DFT results

Within rVV10, C6H18AlCl3N2 [Pnma] (+1% uniaxial strain along [100]) (remark: doubtful) is found to have a hole eff. mass (directional harmonic avg.) of 2.950 mₑ.
MgTiRhGa [#216] was studied in GLLB-SC (remark: doubtful), where its hole eff. mass (directional harmonic avg.) equals 0.910 mₑ.
Within r²SCAN, KSeO2Cl [P21/m] (remark: doubtful) is found to have a hole eff. mass (directional harmonic avg.) of 0.834 mₑ.
Within GFN1-xTB (tight binding), HfTi$_{7}$O$_{16}$ [#1] (-2% uniaxial strain parallel to [001]) is found to have a hole eff. mass (directional harmonic avg.) of 2.744 mₑ, a strain energy E$_{s}$ of 2.040 meV atom⁻¹ and a stress along the uniaxial loading direction (positive for tension) of -3.300 GPa.
Within r2SCAN+rVV10, Na4Hg4TeSe3 [Cm] is found to have a hole eff. mass (directional harmonic avg.) of 0.679 mₑ and a mixing energy relative to NaHgSe and NaHgTe in the C2/m structure of 2.959 meV atom⁻¹.
Within r²SCAN, AuInS$_{2}$ [#166] (remark: doubtful) is found to have a hole eff. mass (directional harmonic avg.) of 0.617 mₑ.
Within r2SCAN+D3(BJ), S$_{2}$As$_{2}$O$_{9}$ [#14] (under an applied pressure of 1.5 GPa) is found to have a hole eff. mass (directional harmonic avg.) of 2.172 mₑ.
Within LDA, Cs$_{2}$PdH$_{6}$ [#225] (remark: doubtful) is found to have a hole eff. mass (directional harmonic avg.) of 1.500 mₑ.
Within r²SCAN, Li$_{2}$SrPbSb$_{2}$ [#164] is found to have a hole eff. mass (directional harmonic avg.) of 0.256 mₑ and a median optical transition energy of 2.193 eV.
Within PBEsol, CdGa4P4S [R3m] is found to have a hole eff. mass (directional harmonic avg.) of 0.231 mₑ, a G$_{VRH}$ of 43.42 GPa, a VRH-averaged elastic modulus E of 110.2 GPa, a C11 of 144.6 GPa and a C12 of 47.83 GPa.
Within SCAN+rVV10, Li$_{2}$SnGeS$_{4}$ [#8] (remark: doubtful) is found to have a hole eff. mass (directional harmonic avg.) of 0.657 mₑ.
β-YDS [#12] (under an applied pressure of 3 GPa) was studied in r²SCAN (remark: doubtful), where its hole eff. mass (directional harmonic avg.) equals 2.375 mₑ.
C$_{6}$H$_{3}$Cl$_{3}$ [#15] (under an applied pressure of 3 GPa) was studied in r2SCAN+D3(BJ), where its hole eff. mass (directional harmonic avg.) equals 1.431 mₑ.
lead thiosilicate [#40] was studied in TASK, where its hole eff. mass (directional harmonic avg.) equals 1.035 mₑ.
Sn2H2Cl4 [P21/c] was studied in r2SCAN+D3(BJ) (remark: doubtful), where its hole eff. mass (directional harmonic avg.) equals 2.463 mₑ.
Within PBEsol, YAl$_{3}$Si$_{2}$O$_{10}$ [#34] (remark: doubtful) is found to have a hole eff. mass (directional harmonic avg.) of 2.731 mₑ.
Within GFN1-xTB (tight binding), WMo$_{3}$S$_{6}$Se$_{2}$ [#44] (under an applied pressure of 2 GPa) (remark: doubtful: it relaxed to a cell whose proportions differ from the given one's by over 8%) is found to have a hole eff. mass (directional harmonic avg.) of 1.036 mₑ.
Within r2SCAN+D3(BJ), C14H24Pb2 [C2/m] (remark: doubtful) is found to have a hole eff. mass (directional harmonic avg.) of 3.274 mₑ.
Within r²SCAN, SnSi$_{5}$ [#44] is found to have a hole eff. mass (directional harmonic avg.) of 0.197 mₑ.
Mo$_{3}$S$_{3}$Se$_{2}$Te [#8] was studied in LDA, where its hole eff. mass (directional harmonic avg.) equals 0.947 mₑ.
Within mBJ, ZnCu$_{2}$SiTe$_{3}$S [#7] is found to have a hole eff. mass (directional harmonic avg.) of 0.548 mₑ and a median optical transition energy of 4.589 eV.
LaCdPO [#166] was studied in r²SCAN, where its hole eff. mass (directional harmonic avg.) equals 0.468 mₑ.
AgZnGaS$_{3}$ [#8] was studied in optB88-vdW (remark: doubtful), where its hole eff. mass (directional harmonic avg.) equals 1.114 mₑ.
Within r²SCAN, BaBi2HfO6 [R3] (+1.5% shear strain between [0001] and [1-100]) (remark: doubtful) is found to have a hole eff. mass (directional harmonic avg.) of 2.071 mₑ.
rhombohedral LaAlO3 [R-3c] (+1.2% shear strain between [1-100] and [11-20]) was studied in MGGAC (remark: doubtful), where its hole eff. mass (directional harmonic avg.) equals 1.544 mₑ.
Sr$_{4}$N$_{2}$HCl [#166] was studied in PBEsol (remark: doubtful), where its hole eff. mass (directional harmonic avg.) equals 2.801 mₑ.
CsMnBr3 [Pm-3m] (on the lattice of CsMnCl3) was studied in GAM, where its hole eff. mass (directional harmonic avg.) equals 0.709 mₑ and its largest atomic spin magnetic moment equals 4.380 μB. As measured, unstrained CsMnBr3 (P63/mmc) has an ordered moment of 3.3 μB (for Mn, neutron diffraction).
CsKCd$_{2}$Cl$_{4}$Br$_{2}$ [#139] was studied in AM05, where its hole eff. mass (directional harmonic avg.) equals 0.524 mₑ.
Mg$_{3}$ZnPb$_{2}$S$_{4}$Se$_{2}$ [#1] ((001) plane strained biaxially by -1.5%) was studied in r²SCAN, where its hole eff. mass (directional harmonic avg.) equals 1.326 mₑ, its strain energy E$_{s}$ equals 1.925 meV atom⁻¹ and its average in-plane stress (σ$_{xx}$ + σ$_{yy}$)/2 (tensile > 0) equals -0.731 GPa.
SrCd$_{2}$C$_{3}$N$_{6}$ [#12] was studied in PBEsol, where its hole eff. mass (directional harmonic avg.) equals 1.194 mₑ, its G$_{VRH}$ equals 20.67 GPa, its VRH-averaged elastic modulus E equals 57.28 GPa, its highest Γ-point phonon frequency of the simulation cell equals 2051 cm^-1, its mixing energy relative to CdCN$_{2}$ and SrCN$_{2}$ in the R$\bar{3}$m structure equals 3.212 meV atom⁻¹ and its Poisson's ratio from the Hill-averaged bulk and shear moduli equals 0.386.
Y$_{6}$WO$_{12}$ [#148] was studied in PBEsol (remark: doubtful), where its hole eff. mass (directional harmonic avg.) equals 2.112 mₑ.
hafnium dioxide [#205] (using the PtO$_{2}$ cell parameters) was studied in MVS (remark: doubtful), where its hole eff. mass (directional harmonic avg.) equals 1.000 mₑ.